Simulation summary

formula; symmetry; system; theory; remark; result; observed
Rh8Zn; I4/mmm; -; DFT-r2SCAN; -; "Js 0.34 T; spin polarisation at the Fermi level -3 %"; -
amorphous Hf76Zr14Ti10 oxide; -; -; r2SCAN with HSE06's shift; a learned potential made the glass; "computed optical gap E_opt from Tauc extrapolation 4.508 eV; index of refraction at 633 nm 2.132"; -
rhombohedral Li₂MoO₄; No. 148; p-type carriers; r2SCAN + SOC; The holes are so heavy that they may hop rather than move in bands, which the calculation assumes; "peak relaxation-time-normalized power factor at 300 K 5.3 ×10¹⁰ W/(m K² s); peak relaxation-time-normalized power factor at 600 K 4.6 ×10¹⁰ W/(m K² s); peak relaxation-time-normalized power factor at 900 K 4.1 ×10¹⁰ W/(m K² s)"; -
PtSeBr2; P-1; -; r2SCAN+rVV10; -; enthalpy of formation -0.30 eV/atom; -
orthorhombic Hf₂ZrPd₄Ge₂Si₂; No. 71; -; DFT-r2SCAN; -; volume per atom 16.3 Å3/atom; -
NaBS2; R-3c; (10-11) surface, ending in S over BS, from the bulk band edges; DFT-HSE06; -; surface ionisation energy 6.53 eV; -
tetragonal CaY₂Au₃; No. 123; -; DFT-r2SCAN; -; "stiffness coefficient c11 115 GPa; stiffness coefficient c12 55.6 GPa; stiffness coefficient c13 56.7 GPa; stiffness coefficient c33 113 GPa; stiffness coefficient c44 27.0 GPa; stiffness coefficient c66 33.4 GPa"; -
olivine-type Mg₂SiS₄; No. 62; n-type carriers; HSE06 + SOC; -; "thermopower at 900 K for a doping level of 1e+18 cm⁻³ -575 μV/K; thermopower at 900 K for a doping level of 1e+19 cm⁻³ -379 μV/K; thermopower at 900 K for a doping level of 1e+20 cm⁻³ -201 μV/K; thermopower at 900 K for a doping level of 1e+21 cm⁻³ -88 μV/K"; -
cubic Sr₆Ge₂ON; No. 225; -; r2SCAN+rVV10; -; principal EFG component Vzz at the N site 0.00 ×10²¹ V/m²; -
La3TaO7; Cmmm; -; DFT-r2SCAN; -; "closest Ta–O contact distance 1.98 Å; closest La–O contact distance 2.34 Å"; -
orthorhombic TaRuNiCu; No. 47; -2.4% biaxial strain in the (001) plane, other dimensions held; PET-OMat-S (machine-learned potential); -; lowest zone-center optical phonon frequency (negative if imaginary) 143.6 cm⁻¹; -
rhombohedral RbNa₂CeCl₆; No. 146; -; r2SCAN+U; -; Js 0.039 T; -
PuCl2; P-3m1; -; r2SCAN+rVV10; -; "absolute value of the spin moment μS at the Pu site (SOC included) 4.92 Bohr magnetons; total ms (with SOC) 5.86 μB per formula unit"; -
orthorhombic Zn₆SSe₅; No. 25; In_Zn (site 3 of 4), 1 in 24; DFT-PBEsol; -; "computed max. energy gap near EF 1.133 eV; computed occupied-unoccupied gap 0.000 eV"; -
CaYAgTe3; Pnma; -; r2SCAN+rVV10; -; "Ag 4d PDOS per atom integrated over occupied states 9.9; band center ε_4d − E_VBM of occupied Ag states -4.44 eV; Y 4d PDOS per atom integrated over occupied states 1.9; Te 5s PDOS per atom integrated over occupied states 1.8; band center ε_5s − E_VBM of occupied Te states -10.88 eV; Te 5p PDOS per atom integrated over occupied states 4.9"; -
tetragonal V₂Au₃; No. 129; -; DFT-r2SCAN; -; "free-carrier plasma energy without interband screening 2.64 eV; lowest bare plasma energy over all polarisations 0.55 eV; position of the lowest plasmon resonance 11.24 eV; absorptance averaged over the solar spectrum in the opaque limit 48 %; luminous transmittance of a 10 nm thick film 22 %; energy width ΔE of the hyperbolic window 0.00 eV"; -
Hf3Zr; Pm-3m; -; MACE-MPA-0 (machine-learned potential); -; enthalpy of formation 0.06 eV/atom; -
orthorhombic Cs₂PdClF₃; No. 38; -; DFT-r2SCAN; -; "F 2p PDOS per atom integrated over occupied states 5.7; band center ε_2p − E_VBM of occupied F states -3.46 eV"; -
monoclinic BaPt₂BiSb; No. 11; -; PET-MAD-S 1.6 (machine-learned potential); -; volume per atom 25.3 Å3/atom; -
monoclinic Ca₃Ga₂Ge₄O₁₄; No. 5; -; DFT-r2SCAN; -; "stiffness coefficient c11 158 GPa; stiffness coefficient c12 95.1 GPa; stiffness coefficient c13 83.8 GPa; stiffness coefficient c22 161 GPa; stiffness coefficient c23 73.9 GPa; stiffness coefficient c33 242 GPa"; -
Zn3TeSe2; Cc; Se on Zn's site, site 4a at 0.03 0.41 0.02; r2SCAN+rVV10 with HSE06 band edges; -; "zero-phonon line for hole capture in charge state -1 1.47 eV; reorganisation energy λ for hole capture by a centre of charge -1 0.78 eV; photoluminescence peak energy for radiative recombination of a valence-band hole with the defect in charge state -1 0.69 eV; full width at half maximum of the emission band at 300 K for hole capture at charge -1 0.47 eV"; -
RbTiSnCl6; C2; -; r2SCAN+U+rVV10; -; "energy above the convex hull 49 meV/atom; ρ 2.82 g/cm³; formation enthalpy with spin-orbit coupling -1.710 eV/atom"; -
rhombohedral KZn₄P₃; No. 166; Al_Zn, site 6c at 0 0 0.41, in the growth that favours it most; r2SCAN with HSE06 band edges; further charges may be stable; defect formation enthalpy with the Fermi energy at midgap 0.31 eV; -
monoclinic CsTlI₄; No. 14; -; G0W0 with spin-orbit coupling; -; computed energy band gap 2.62 eV; -
orthorhombic Sr₂LaCu₂GaO₇; No. 46; -; DFT-r2SCAN; -; "rms displacement u_rms of O along [100] at T = 298 K 0.093 Å; root mean square displacement (RMSD) of O along the crystallographic b axis at 298 K 0.090 Å; 298 K rms displacement ⟨u_c²⟩^(1/2) of oxygen atoms 0.090 Å"; -
tetragonal C₁₂H₃₆Br₂P₄Tc; No. 121; -; r2SCAN+rVV10; -; "VBM offset between the two spin channels 0.28 eV; conduction band edge splitting ΔEc between spin channels 1.27 eV"; -
orthorhombic Sr₃Pt₄Ge₄; No. 71; -; DFT-r2SCAN; -; ρ 9.21 g/cm³; -
cubic Ca₃SiO; No. 221; -; DFT-HSE06; -; computed energy band gap 0.46 eV; Ca3SiO (Pnma): band gap 0.87 eV (powder, diffuse reflectance)
tetragonal AgHg₂GaS₄; No. 121; (101) surface, terminated by a half-occupied layer of Ag, with S beneath, from the bulk band edges; DFT-r2SCAN; -; surface ionisation energy 5.92 eV; -
NiTiO₃(0001) [R3̄] deposited on InP(111)B [F4̄3m]; -; -; r2SCAN+rVV10 with HSE06 band edges; -; "VBO (NiTiO₃ relative to InP) -1.51 eV; CBO (NiTiO₃ relative to InP) 1.27 eV"; -
AgCuGeSe3; Cc; N on Se's site, site 4a at 0.37 0.07 0.63; r2SCAN with HSE06 band edges; -; "(0/-1) CTL above the VBM 0.16 eV; (0/-1) CTL below the CBM 0.29 eV"; -
TiNiSi-type MnCoSi; -; -; DFT-r2SCAN; -; "ρ 6.54 g/cm³; energy relative to competing phases -12 meV/atom; cohesive energy per atom 4.66 eV/atom; N(EF) 0.20 per eV per atom"; -